Calculations on Mg2Ru [I4/mmm] with r²SCAN yield a net spin moment of 0.00 μB per atom.
With GGA-PBE, we obtain for Cu3FeS4 [P21/m] a maximum local moment m_max of 2.75 μ_B, a magnetic polarization J of 0.00 T, a magnitude of the spin polarization at the Fermi level of 0.0 % and an energy of the lowest non-ferromagnetic order relative to the ferromagnetic state of -208 meV per magnetic atom.
With r2SCAN+U, we obtain for MoSi2O5(AsO4) [Ccce] a calculated density of 3.66 g/cm3.
With r2SCAN+rVV10, we obtain for CsZnCrSe3 [Cmcm] a theoretical bandgap of 0.41 eV.
With r²SCAN, we obtain for TaTc3 [Fm-3m] a formation energy per atom of -0.08 eV/atom.
With r2SCAN, for the best-conducting or the mean polarisation, we obtain for Sc2Rh6P [Fm-3m] a lowest plasmon energy for the most conductive or the average polarisation of 10.48 eV.
With GGA-PBEsol, we obtain for Ti2InC MAX phase a phonon-limited in-plane resistivity ρ_ab at 300 K of 8.606 micro-ohm cm, a phonon-limited resistivity along the c axis at 300 K of 40.08 micro-ohm cm, an electron-phonon coupling strength λ of 0.128 and an electron mean free path λ (300 K) of 18.66 nm. As measured, it has a resistivity of 20 μΩ cm (300 K) and a resistivity of 20 μΩ cm (polycrystal, 295 K).
With vdW-DF3-opt2, we obtain for BaSbBr [Pnma] a calculated density of 5.41 g/cm3 and an energy above the lowest-energy combination of other phases of 81 meV per atom.
Calculations on NaSnAs [P63mc] with rev-vdW-DF2 yield a net spin moment of 0.00 μB per atom.
Calculations on VTcCl6 [P-31m] with r2SCAN+U+rVV10 yield a maximum local moment m_max of 2.17 μ_B, a magnetic polarization J of 0.00 T and an energy of the lowest non-ferromagnetic order relative to the ferromagnetic state of -109 meV per magnetic atom.
With r²SCAN, we obtain for Sc4Ni7Si6 [Im-3m] a calculated density of 5.46 g/cm3, an energy above the lowest-energy combination of other phases of 53 meV per atom, a crystal binding energy relative to isolated atoms of 5.28 eV/atom and an electronic density of states at the Fermi level N(E_F) of 0.69 per eV per atom.
With PBE0, we obtain for BaGaO(BO3) [P3] a net spin moment of 0.00 μB per atom.
Calculations on wurtzite zinc(II) oxide [P63mc] with GGA-PBEsol yield an incompressibility of 147 GPa. Measurements on ZnO (P63mc) find a bulk modulus of 144.7 GPa (optical interferometry).
With r²SCAN, we obtain for Mg2PdPt4Zn3 [P4mm] a net spin moment of 0.00 μB per atom.
With GGA-PBE, we obtain for CrPSe [P213] a maximum local moment m_max of 2.70 μ_B, a magnetic polarization J of 0.66 T and an energy of the lowest non-ferromagnetic order relative to the ferromagnetic state of 80 meV per magnetic atom.
With HSE06 with PBEsol spin-orbit shift, we obtain for MoTe2, doped with 10^20.7 cm⁻³ Nb, grown at 425 °C with anion share 0.3 and 10^0 bar of hydrogen, annealed at 425 °C an acceptor depth of 0.108 eV.
Calculations on Al8P7As [Cm] with GFN1-xTB (tight binding) yield a lowest optical phonon frequency at Γ (imaginary shown as negative) of 48.63 cm^-1.
With GGA-PBEsol, we obtain for fluorite-type PtGa2 an a of 5.919 angstrom, a calculated density of 10.71 g/cm3, a mean nearest-neighbor separation of 2.563 angstrom, a shortest bond length from Ga to its first coordination sphere of 2.563 angstrom and a d_max from Ga to its first coordination shell of 2.563 angstrom. Experimentally, it has a = 5.92 Å (fluorite, 298 K).
Calculations on terbium metaborate [Ibam] with GGA-PBE (remark: 4f levels left out) yield a theoretical minimum direct band gap of 5.23 eV.
With r²SCAN, we obtain for SrSnS2 [Pm] a net spin moment of 0.00 μB per atom.
Calculations on TaMoS4 [P-3m1] with GGA-PBEsol (remark: doubtful: it includes the strain energy of another functional's geometry) yield a formation energy per atom of -1.20 eV/atom.
With PBEsol+DMFT at 600 K, we obtain for CuZnO2 [P-4m2] (double counting: following, kelvin: 600) a magnetic-ion share of the DMFT DOS at the gap edge where that share is smaller (0 if gapless or if a wide band sets the gap) of 42 %.
Calculations on NaCu2O2 [Pnma] with r²SCAN (remark: the magnetic order is undecided) yield a maximum local moment m_max of 0.60 μ_B. In the lab, NaCu2O2 (Pnma) shows an ordered moment of 0.64 μB (isostructural to LiCu2O2, for Cu, quoted from earlier work).
Calculations on MnFeF5 [C2/m] with r2SCAN+U yield a volume of 14.7 Å3/atom.
Calculations on La2GeBr2 [P-3m1] with r2SCAN+rVV10 yield a volume of 33.3 Å3/atom.
With r2SCAN+rVV10, we obtain for Tl2CaSnS3 [R3m] a formation energy per atom of -1.00 eV/atom.
With GGA-PBEsol, we obtain for a neutral F vacancy in perovskite KMgF3 [Pm-3m] (40-atom cell) a cell spin magnetic moment of 1 μ_B and a maximum atom-resolved spin moment of 0.039 μ_B.
Calculations on CsScV2O7 [R3m] with r²SCAN yield a shear elastic modulus of 32 GPa and an elastic modulus of 85.6 GPa.
Calculations on BaPbSc2O5 [P4mm] with r²SCAN yield a calculated density of 6.28 g/cm3, an energy above the lowest-energy combination of other phases of 130 meV per atom and a crystal binding energy relative to isolated atoms of 5.97 eV/atom.
Calculations on a two-dimensional (2D) nanosheet of rhombohedral molybdenum(IV) sulfide (1L) with PET-MAD-S 1.6+D3(BJ) (machine-learned potential) yield a cleavage energy of 0.47 J m⁻².
With HSE, we obtain for AgBiP2Se6 [P312] a net spin moment of 0.00 μB per atom.
With GGA-PBEsol, we obtain for RuCuAl4 [R-3m] an a of 4.083 angstrom, a unit-cell parameter c of 20.28 angstrom, a calculated density of 4.636 g/cm3, a mean nearest-neighbor separation of 2.502 angstrom and a shortest interatomic distance d_min of 2.499 angstrom.